Task: estimate the r2SCAN+rVV10 result for ZnMnTe₂ (P4̄m2).
Answer: phonon mean-free-path at a normalised accumulated thermal conductivity of 0.5 at room temperature (Peierls–Boltzmann equation, r²SCAN) 198.8 nm and four-phonon scattering rate of heat-carrying phonons normalized to their total rate at room temperature (Boltzmann equation, r2SCAN functional) 28.0 %

Q: What does r2SCAN+rVV10 with HSE06 band edges give for a selenium monovacancy in SrTeSe₃ (Pnma) (growth environment most conducive to this defect, lattice site 4c (0.47, 0.25, 0.12)) (remark: further charges may be stable)?
A: The formation energy at the VBM for charge state +2 is 0.37 eV and the formation energy at the VBM for charge state 0 is 0.69 eV.

Task: estimate the DFT-r2SCAN result for PrPS (Pnma) (temp. 600 K).
Answer: frequency below which phonons contribute 50% of κL 62 cm^-1 and frequency below which phonons contribute 90% of κL 141 cm^-1

Q: What does DFT-r2SCAN give for T′-phase Nd₂CuO₄ (temp. 600 K)?
A: The lattice thermal conductivity (kL) is 3.7 W/m·K, the isotopically pure lattice thermal conductivity is 3.7 W/m·K, the lattice thermal conductivity including grain-boundary scattering (100 nm grains) is 3.1 W/m·K, the lattice contribution to the thermal diffusivity is 1.3 mm²/s, the volumetric heat capacity at constant volume is 2.89 MJ/(m³ K) and the anharmonic linewidth/frequency (heat-capacity-weighted, %) is 6.0.

Task: estimate the HSE06+SOC result for n-type conduction in β-Li₂SO₄ (P2₁/c).
Answer: S (600 K, doping 1e+18 cm⁻³) -524 μV K⁻¹, S (600 K, doping 1e+19 cm⁻³) -328 μV K⁻¹ and S (600 K, doping 1e+20 cm⁻³) -148 μV K⁻¹

Task: estimate the DFT-r2SCAN result for Y₂MgCu₂ (P4/mbm).
Answer: root-mean-square displacement of Y along one axis at 0 K 0.044 Å, root-mean-square displacement of Mg along one axis at 0 K 0.063 Å and root-mean-square displacement of Cu along one axis at 0 K 0.050 Å

Q: What does r2SCAN+U give for BaMoF₅ (C2/c)?
A: The E_form is -3.38 eV/atom.

Q: What does Stillinger-Weber (force field) give for Cd₄ZnS₄Se (R3m)?
A: The incompressibility is 64 GPa.

Q: What does DFT-HSE06 give for the Ag 3d5/2 core level of Ag₂SeO₄ (Fddd)?
A: The binding energy relative to the valence band maximum is 364.00 eV.

When unstrained HfO2 (P21/c) is measured, the volume is 11.53 Å³/atom (diffraction).
Q: What does DFT-r2SCAN give for ferroelectric orthorhombic HfO₂ (under biaxial strain of -1% in the (100) plane)?
A: The V/N is 11.0 Å³/atom.

Task: estimate the r2SCAN+U result for Ag₂Mn₃Cl₈ (R3̄m).
Answer: Bader partial charge averaged over Ag sites 0.65 e, Bader partial charge averaged over Mn sites 1.46 e and Bader partial charge averaged over Cl sites -0.71 e

Task: estimate the DFT-r2SCAN result for MnPtCu₂ (P4/mmm).
Answer: reflectance (λ = 450 nm) 58 %, reflectance (λ = 550 nm) 68 %, reflectance (λ = 633 nm) 66 % and reflectance (λ = 650 nm) 65 %

Task: estimate the DFT-r2SCAN result for Zr₃PdPt₂Zn₂In (Amm2).
Answer: EFG asymmetry parameter η at the Pd site 0.99, Pd NQCC (absolute value) 68.3 MHz, highest pure quadrupole resonance frequency of palladium 18.1 MHz, Vzz(Zn) -1.44 ×10²¹ V/m² and EFG asymmetry parameter η at the Zn site 0.85

Task: estimate the DFT-r2SCAN result for Ti₄V₂C₃As₃ (C2/c).
Answer: Ti 3d PDOS at EF (states/eV/Ti atom) 0.65, V 3d PDOS at EF (states/eV/V atom) 0.95, C 2p PDOS at EF (states/eV/C atom) 0.11, As 4s PDOS at EF (states/eV/As atom) 0.015 and As 4p PDOS at EF (states/eV/As atom) 0.36

Task: estimate the r2SCAN+rVV10 result for Cu₃Au(111) on a C-terminated WC(0001) substrate.
Answer: work of separation W_sep 3.62 J/m2, work of adhesion (capped at twice the metal surface energy) 3.26 J/m2, contact angle θ 0 ° and interlayer distance at the interface 1.57 Å

Q: What does DFT-r2SCAN give for Sr₇H₁₂Cl₂ (P6̄)?
A: The Fröhlich electron-phonon coupling parameter for holes is 5.13 and the average LO phonon energy is 87 meV.

Q: What does HSE06+SOC give for positive charge carriers (holes) in Sn₂P₂S₆ (R3̄)?
A: The highest power factor normalised by the relaxation time at room temperature is 20 ×10¹⁰ W/(m K² s), the highest power factor normalised by the relaxation time at 600 K is 40 ×10¹⁰ W/(m K² s) and the highest power factor normalised by the relaxation time at 900 K is 55 ×10¹⁰ W/(m K² s).

Task: estimate the r2SCAN+rVV10 result for NiZr₂Te₄ (Cm).
Answer: minimum nickel–tellurium bond distance d_min 2.43 Å and minimum zirconium–tellurium bond distance d_min 2.84 Å

Task: estimate the r2SCAN+rVV10 result for USCl₉ (P2₁2₁2₁).
Answer: E_form -1.28 eV/atom

Task: estimate the DFT-HSE06 result for a pair made of lanthanum incorporated on the hafnium sublattice and strontium incorporated on the hafnium sublattice in HfZrO₄ (Pc) (alloy in an ordered configuration) (remark: the host may rearrange around La_Hf–Sr_Hf(-1)).
Answer: metastable (2−/1−) charge transition level above the VBM 1.57 eV and metastable (2−/1−) charge transition level below the CBM 4.01 eV

Q: What does r2SCAN+U give for CsK₂CrO₄ (I4̄2m)?
A: The E_form is -1.97 eV/atom.

In experiments on unstrained Ru2Ge3 (orthorhombic Ru2Ge3 type, Pbcn), the density is 9.23 g/cm³ (X-ray density).
Task: estimate the DFT-HSE06 result for Ru2Ge3 (R-3c) (+0.5% biaxial strain in the (10-10) plane).
Answer: unit cell dimension c 18.88 Å, D_calc 8.301 g/cm^3, mean nearest-neighbour (NN) spacing 2.400 Å, shortest Ge–X distance (X in the first shell) 2.399 Å, longest Ge–neighbour distance in the first coordination sphere 2.510 Å and strain perpendicular to the (101̄0) plane -0.514 %

Task: estimate the DFT-r2SCAN result for Pd3CuGa2 (Ibam).
Answer: per-atom electron population of the occupied Pd(4d) states 9.3, barycentre of the filled part of the Pd 4d band referenced to the Fermi energy -3.08 eV, per-atom electron population of the occupied Cu(3d) states 9.7, barycentre of the filled part of the Cu 3d band referenced to the Fermi energy -2.84 eV, per-atom electron population of the occupied Ga(4s) states 1.2 and barycentre of the filled part of the Ga 4s band referenced to the Fermi energy -6.85 eV

Task: estimate the DFT-r2SCAN result for CuAg₇Zn₄ (P1̄).
Answer: Cu 3d PDOS at EF (states/eV/Cu atom) 0.074, Ag 4d PDOS at EF (states/eV/Ag atom) 0.037 and Zn 3d PDOS at EF (states/eV/Zn atom) 0.005